Calculated properties

1. In6IBr5 (C2/m): r2SCAN+rVV10 volume 33.9 Å^3/atom
2. Ga2Al2PAs3 (P3m1), -1% uniaxial strain along [0001]: PBEsol+D3(BJ) volume 21.6 Å^3/atom
3. Pd₂AgAu (P2/m): DFT-PBEsol volume 15.6 Å^3/atom
4. SrNiCoSn₂ (P4/nmm): DFT-PBEsol volume 20.1 Å^3/atom
5. MgMn₄O₈ (C2/m): r2SCAN+U volume 10.3 Å^3/atom
6. Cs₄TlI₄Cl (I4), +1.6% strain applied along the [100] axis: PET-OMAD-S (machine-learned potential) volume 50.7 Å^3/atom
7. RbGd(SO₄)₂·H₂O (P2₁/c): DFT-r2SCAN volume 13.1 Å^3/atom; vs observed: volume = 13.02 Å³/atom (diffraction)
8. NdAgAs2 (P4/nmm): DFT-r2SCAN volume 21.7 Å^3/atom; vs observed: NdAgAs2 (Pmmn): volume = 21.34 Å³/atom (diffraction)
9. lanthanum zirconate (Fd3̄m): HSEsol volume 13.9 Å^3/atom; vs observed: volume = 14.35 Å³/atom (diffraction)
10. FeGa5 (I4/mcm): DFT-HSE06 (remark: doubtful) volume 16.9 Å^3/atom
11. zinc sulfide (P3m1): MACE-MPA-0 (machine-learned potential) volume 20.2 Å^3/atom; vs observed: ZnS (16-layer polytype, P63mc): volume = 19.78 Å³/atom (diffraction)
12. Sm(HSeO₃)(SeO₃)·2H₂O (P2₁2₁2₁): r2SCAN+rVV10 volume 11.8 Å^3/atom; vs observed: volume = 12.03 Å³/atom (293 K, diffraction)
13. Li4Ti4Ni5Ge5 (I-4): DFT-r2SCAN volume 13.3 Å^3/atom
14. CaBeSbH (P3m1): DFT-r2SCAN volume 17.3 Å^3/atom
15. CsNa2(CO3)2 (C2/m): DFT-r2SCAN volume 15.2 Å^3/atom
16. CuC2N3 (Cmcm), -1% biaxial strain in the (010) plane: HSE06+D3 volume 14.5 Å^3/atom
17. HfPd₈ (I4/mmm), +1% strain applied along the [001] axis: GFN1-xTB (tight binding) volume 16.7 Å^3/atom
18. polonium dioxide (Fm3̄m): DFT (LDA) volume 13.7 Å^3/atom; vs observed: volume = 14.93 Å³/atom (diffraction)
19. SrIrO₄ (Cm): DFT-r2SCAN volume 15.5 Å^3/atom
20. HgP₂ (P6₃/mmc): r2SCAN+D3(BJ) volume 22.5 Å^3/atom
21. Ga4S4TeSe (Cm): rev-vdW-DF2 volume 22.9 Å^3/atom
22. TaNb₈ (I4/mmm): DFT-r2SCAN volume 18.0 Å^3/atom
23. BaCu₂Si (Pmmn): DFT-r2SCAN volume 21.1 Å^3/atom
24. cesium bismuthide (Fm3̄m): r2SCAN+rVV10 volume 49.0 Å^3/atom